Calculated properties

RbNaBeBr4 in P21/m; HSE; calculated minimum direct band gap 5.56 eV; calculated band gap in the presence of spin-orbit coupling 5.49 eV
4H-carborundum, (N_C–F_i) defect complex; r²SCAN; charge-state transition level (+2/0) referenced to the VBM -0.03 eV
Ta4ReAs4 in I4/m, (310) surface plane; r²SCAN; WF 4.65 eV
Mg4ZrAg5 in P4/mmm; r²SCAN; heat of formation -0.17 eV per atom
SrCoRuO6 in P312; r²SCAN+U; average on-site force constant of Sr 81 N/m; average on-site force constant of Co 486 N/m; average on-site force constant of Ru 623 N/m; average on-site force constant of O 222 N/m
M-Nb2O5 in I4/mmm; r²SCAN; average electronic dielectric constant 4.80
CaCoGe2 in Cmcm; r²SCAN; shear modulus 44.5 GPa; Young's modulus 112 GPa; Poisson's ratio 0.26; D_calc 5.78 g/cm^3; bulk modulus 73.2 GPa; Ranganathan–Ostoja-Starzewski anisotropy index 0.85
Sr2Cu4AsP3 in P-4m2; r²SCAN; Cu–P nearest-neighbor distance 2.36 Å; Cu–As nearest-neighbor distance 2.45 Å; Sr–P nearest-neighbor distance 3.17 Å
CsBaPuO4 in I4mm; r²SCAN+U; atomic volume 19.5 Å^3/atom
Ta8Ru in I4/mmm, (110) surface, 20.7 Å film; DFT-LDA; density of states within about 0.2 eV of the Fermi energy 1.015 states/eV per atom
Ba3AsS in P21/m; r²SCAN+rVV10; bulk modulus K 31 GPa
La(CN2)Cl in P21/m, at 300 kelvin; r²SCAN; phonon frequency at which cumulative κ_lat reaches 50% of the total 63 cm^-1; phonon frequency at which cumulative κ_lat reaches 90% of the total 162 cm^-1
In2AlAs3 in I-4m2; HSE06+SOC; electrical conductivity per relaxation time σ/τ of the undoped material at 600 K 0.00011 ×10¹⁸ per Ω m s; electrical conductivity per relaxation time σ/τ of the undoped material at 900 K 0.0064 ×10¹⁸ per Ω m s
LaYPd6 in P4/mmm; r²SCAN; CIELAB lightness L* 76; color coordinate a* 0.00; CIELAB b* (+ yellow, − blue) -4; chroma C* 4
Ba3In2O6 in I4/mmm, -2.4% (001) biaxial strain, out-of-plane dimension fixed; PBEsol+D3; calculated band gap 1.06 eV; vs experiment: unstrained Ba3In2O6 (tetragonal, I4/mmm): band gap 2.8 eV (powder)
Hg2TeSe in R3m; r²SCAN+rVV10 (remark: metallic, and in good metals electrons carry most of the heat); K/μ 3.89; P-wave velocity VP 2.83 km s⁻¹; transverse elastic wave velocity vt 1.24 km s⁻¹; average acoustic velocity 1.40 km s⁻¹; Debye temperature 131 K; minimum lattice thermal conductivity 0.29 W/(m K)
Ba2Pd(PO4)2 in C2/m, (11-1) surface plane, top layer O, then P, O, O, O and Ba, from the bulk band edges; HSE; surface ionisation energy 9.29 eV
WCo2Pt in I-4m2; r²SCAN; principal EFG component Vzz at the W site 3.31 ×10²¹ V/m²; EFG asymmetry parameter η at the W site 0.00
Gd(SH)2Br in P21/m; HSE; calculated minimum direct band gap 3.05 eV
Ba2MgB6O12 in R-3, F_O, crystallographic site 18f, atomic coordinates (0.01, 0.77, 0.08); HSE; charge-state transition level (+1/-1) referenced to the VBM 4.99 eV; charge-state transition level (+1/-1) under the CBM 2.20 eV
Tutton salt Rb2Cu(SO4)2·6H2O; HSE; largest absolute integrated magnetization in any Cu atomic sphere 0.81 Bohr magnetons
Ag2CdGeS4 in I-42m; r²SCAN; Ge–S nearest-neighbor distance 2.24 Å; Ag–S nearest-neighbor distance 2.54 Å; Cd–S nearest-neighbor distance 2.57 Å
copper(I) orthovanadate in I-42m; r²SCAN; number of electrons in occupied 3d states per Cu atom 9.7; occupied Cu 3d band centre relative to the VBM -1.27 eV; number of electrons in occupied 3d states per V atom 3.1; occupied V 3d band centre relative to the VBM -4.77 eV; number of electrons in occupied 2p states per O atom 5.0; occupied O 2p band centre relative to the VBM -5.84 eV
KTl5Br6 in C2/m; r²SCAN+rVV10; elastic modulus c11 31.2 GPa; elastic modulus c12 12.9 GPa; elastic modulus c13 19.7 GPa; elastic modulus c22 30.7 GPa; elastic modulus c23 19.6 GPa; elastic modulus c33 24.3 GPa
ZrIr3B4 in P63/m, neutral V_Zr, under zirconium-rich conditions; r²SCAN; unrelaxed formation energy E_f 3.31 eV; Δμ_tot 0.0 Bohr magnetons
Na3Ca2WO6 in C2/m; r²SCAN+U; max. phonon frequency 708 cm^-1; mean phonon frequency 311 cm^-1; Debye temperature from the mean lattice vibrational frequency 597 K; width of the largest phonon bandgap 16 cm^-1; energy of zero-point lattice vibrations 57.9 meV atom⁻¹; constant-volume specific heat capacity at 298 K 0.569 J g⁻¹ K⁻¹
gamma-erbium(III) hydride; r²SCAN; electronic density of states at the Fermi level N(EF) 0.006 per eV per atom
Al2CO in Pna21; r²SCAN; elastic modulus c44 87.4 GPa; elastic modulus c55 93.7 GPa; elastic modulus c66 77.9 GPa
orthorhombic lead hafnium oxide in Pbam; r²SCAN; shear modulus 78.9 GPa; Young's modulus 198 GPa; Poisson's ratio 0.26; D_calc 10.2 g/cm^3; bulk modulus 133 GPa; Ranganathan–Ostoja-Starzewski anisotropy index 0.11; vs experiment: bulk modulus 142 GPa (orthorhombic perovskite)
ZrOS in P213; r²SCAN+SOC; r²SCAN bandgap including SOC 2.80 eV
Li3Pt4Ge in Cmmm, spin-orbit: if heavy; the Boltzmann equation for a metal (on r²SCAN's electron-phonon coupling, with PBEsol's spin-orbit correction); ρph(300 K) 5.79 micro-ohm cm; r2SCAN electron-phonon resistivity at 300 K in the lowest-resistivity direction, including any SOC correction 5.57 micro-ohm cm; maximum-to-minimum directional resistivity ratio from r2SCAN with any spin-orbit coupling correction 1.11; electron mean free path λ at 300 K (r2SCAN, with any SOC correction) 37.5 nm; τ_Drude (300 K, r2SCAN, SOC-corrected where applicable) 33.5 fs; r2SCAN square-wire resistivity ρ (w = 8 nm, T = 300 K, any SOC correction included) 28.7 micro-ohm cm
Sc3SiSb in I4/mmm; r²SCAN; atomic volume 22.4 Å^3/atom